Simulation summary

1. Br<sub>6</sub>RbScY (P-31c): r2SCAN+rVV10 net spin moment 0.11 μB per atom
2. Zr4Co3Rh (R-3m): DFT (r2SCAN) principal component of the electric field gradient at the rhodium site -1.28 ×10²¹ V/m², quadrupole asymmetry parameter for rhodium 0.00
3. ordered Mg<sub>0.125</sub>Cd<sub>0.875</sub>O (P3m1), N<sub>O</sub> defect, on the 1b lattice site, (x, y, z) = (1/3, 2/3, 0.89): r2SCAN with HSE06 band edges number of unpaired electrons in the +1 charge state 2, number of unpaired electrons in the 0 charge state 1
4. La2RuAg (P4/mmm): DFT (r2SCAN) lanthanum 5d density of states at the Fermi energy per eV per lanthanum atom 0.71, lanthanum 4f density of states at the Fermi energy per eV per lanthanum atom 0.087, ruthenium 4d density of states at the Fermi energy per eV per ruthenium atom 0.54, silver 4d density of states at the Fermi energy per eV per silver atom 0.038
5. AgMgTe<sub>3</sub>Y (R3m): DFT (r2SCAN) volume 32.5 Å^3/atom
6. Li8CuN3 (C2/m): DFT (r2SCAN) r²SCAN bandgap excluding SOC 0.70 eV
7. Hf2NbZn (P4/mmm): DFT (r2SCAN) principal component of the electric field gradient at the hafnium site 6.06 ×10²¹ V/m², quadrupole asymmetry parameter for hafnium 0.45, Hf quadrupolar coupling constant C<sub>Q</sub> (absolute value) 494 MHz, highest zero-field quadrupole resonance frequency of the Hf nuclei 104 MHz, principal component of the electric field gradient at the niobium site -4.13 ×10²¹ V/m², quadrupole asymmetry parameter for niobium 0.00
8. BiIn2IrO8 (Cmmm), at 600 K: DFT (r2SCAN) κ<sub>ph</sub> 6.9 W/m-K, monoisotopic lattice thermal conductivity 6.9 W/m-K, lattice thermal conductivity κ<sub>L</sub> for 100 nm grains 5.0 W/m-K, phonon thermal diffusivity 2.3 mm²/s, ρc_v 3.04 MJ/(m³ K), specific-heat-weighted anharmonic phonon linewidth in percent of frequency 3.2
9. CaNi<sub>2</sub>O<sub>14</sub>P<sub>4</sub> (P1): r2SCAN+U elastic stiffness C44 37.5 GPa, elastic stiffness C55 37.2 GPa, elastic stiffness C66 34.4 GPa, elastic stiffness C14 4.7 GPa, elastic stiffness C15 3.0 GPa, elastic stiffness C16 1.5 GPa
10. MgO<sub>6</sub>V<sub>2</sub>Zr (R3), ferromagnetic configuration: TASK maximum atom-resolved spin moment 2.029 Bohr magnetons
11. Ag<sub>8</sub>F<sub>6</sub>S (R-3), +1.5% biaxial (10-10) strain at constant perpendicular cell length: r2SCAN+rVV10 computed E<sub>g</sub>^dir 0.486 eV
12. gray As (R-3m), sheet, 3 layers: rVV10 computed bandgap energy 0.00 eV [experiment: bulk As (amorphous): band gap = 1.18 eV (300 K)]
13. NY<sub>5</sub> (R-3m): DFT (r2SCAN) net magnetization 0.044 T, P(E<sub>F</sub>) -28 %
14. K<sub>4</sub>P<sub>2</sub>S<sub>6</sub> (P2<sub>1</sub>/c): r2SCAN+rVV10 number of electrons in occupied 3p states per K atom 6.0, DOS-weighted average of E − E<sub>VBM</sub> over occupied K 3p states -12.81 eV, number of electrons in occupied 3p states per P atom 2.9, number of electrons in occupied 3p states per S atom 4.8, DOS-weighted average of E − E<sub>VBM</sub> over occupied S 3p states -1.73 eV
15. MgTe (R-3m), temperature: 900, bands: hse06, carriers: electrons, doping: 19: r2SCAN's bands fitted to HSE06's (with spin-orbit coupling) E<sub>g</sub> of the adopted band structure in HSE06 with spin-orbit interaction 1.55 eV
16. CoFe<sub>3</sub> (P4/mmm): DFT (r2SCAN) rms atomic displacement of iron per Cartesian direction at 0 K 0.038 Å, rms atomic displacement of cobalt per Cartesian direction at 0 K 0.037 Å
17. Li8PbO6 (R-3), N on O's site: r2SCAN with HSE06 band edges (remark: further charges may be stable) emission linewidth at 300 K for hole capture by the -1 charge state 0.67 eV
18. Ag<sub>2</sub>Bi<sub>3</sub>NaS<sub>6</sub> (C2/m): DFT (r2SCAN) ΔE(VB1–VB2) 0.03 eV
19. CuN<sub>2</sub>O<sub>6</sub> (P4<sub>1</sub>2<sub>1</sub>2): r2SCAN+U+rVV10 (remark: the magnetic order is undecided) maximum magnetic moment on an individual atom 0.65 Bohr magnetons, net magnetization 0.09 T, ferromagnetic stabilization energy relative to the lowest competing magnetic order 0.0 meV per magnetic atom
20. ZrS2 (P63mc): HSE06+D3(BJ) computed bandgap energy 1.77 eV [experiment: ZrS2 (1T octahedral layered, P-3m1): band gap = 1.68 eV]
21. GeO<sub>5</sub>RbU (C2/c): r2SCAN+U electron effective mass along b 2.2 m_0, effective electron mass at 14° to the a direction 3.5 m_0, m<sub>e</sub>* at 14° from the ab-plane normal 8.0 m_0
22. ordered Ca<sub>2</sub>AsCl<sub>0.5</sub>I<sub>0.5</sub> (R3m), 10% unlike-species pairs, R3m ordering: DFT (r2SCAN) volume 29.0 Å^3/atom
23. BiLaSb (Cmcm): r2SCAN+rVV10 computed band-gap energy (incl. SOC) 0.00 eV
24. SbTb (Fm-3m): r2SCAN+rVV10 lightness (L*) 68, CIE a* 0.00, color parameter b* 0.00, chroma (C*<sub>ab</sub>) 1
25. LiFeSi2O6 (C2/c): r2SCAN+U formation energy relative to the convex hull 0.0 meV/atom, crystal density 3.41 g/cm^3
26. Dion–Jacobson layered perovskite Ba<sub>2</sub>CsO<sub>10</sub>Ta<sub>3</sub>: DFT (r2SCAN) crystal density 7.38 g/cm^3, energy above the convex hull of competing phases -4 meV/atom, cohesive energy (E<sub>coh</sub>) 6.74 eV atom⁻¹
27. AgInMg (P-6m2): DFT (r2SCAN) ε<sub>1</sub> at 633 nm -22, imaginary relative permittivity (2nk) at 633 nm 34
28. BiZrTaO6 (P-31c), at 300 K: DFT (r2SCAN) median mean free path of heat-carrying phonons 1.2 nm, median v<sub>g</sub> of heat-carrying phonons 2.0 km/s, median lifetime of the phonons responsible for heat conduction 0.68 ps
29. glassy Zr<sub>0.63</sub>Zn<sub>0.37</sub>O<sub>x</sub>: r2SCAN+rVV10 (remark: a learned potential made the glass; this method failed its lab check; its conductivities tend to be low) vibrational thermal conductivity at 100 K in the Allen–Feldman model 0.502 W/m-K, vibrational thermal conductivity at 150 K in the Allen–Feldman model 0.701 W/m-K, vibrational thermal conductivity at 200 K in the Allen–Feldman model 0.839 W/m-K, vibrational thermal conductivity at 250 K in the Allen–Feldman model 0.933 W/m-K, vibrational thermal conductivity at 400 K in the Allen–Feldman model 1.08 W/m-K, vibrational thermal conductivity at 500 K in the Allen–Feldman model 1.12 W/m-K
30. BaIn<sub>2</sub>La<sub>2</sub>Se<sub>7</sub> (Pbam): MS2 ΔE<sub>f</sub> -1.53 eV atom⁻¹
31. AuMg<sub>2</sub>Zn (Fm-3m): DFT (r2SCAN) volume 17.3 Å^3/atom
32. Ga<sub>6</sub>Ni<sub>5</sub> (Immm): DFT (r2SCAN) imaginary dielectric function ε<sub>2</sub> (interband only) at 3 eV 10, imaginary dielectric function ε<sub>2</sub> (interband only) at 5 eV 12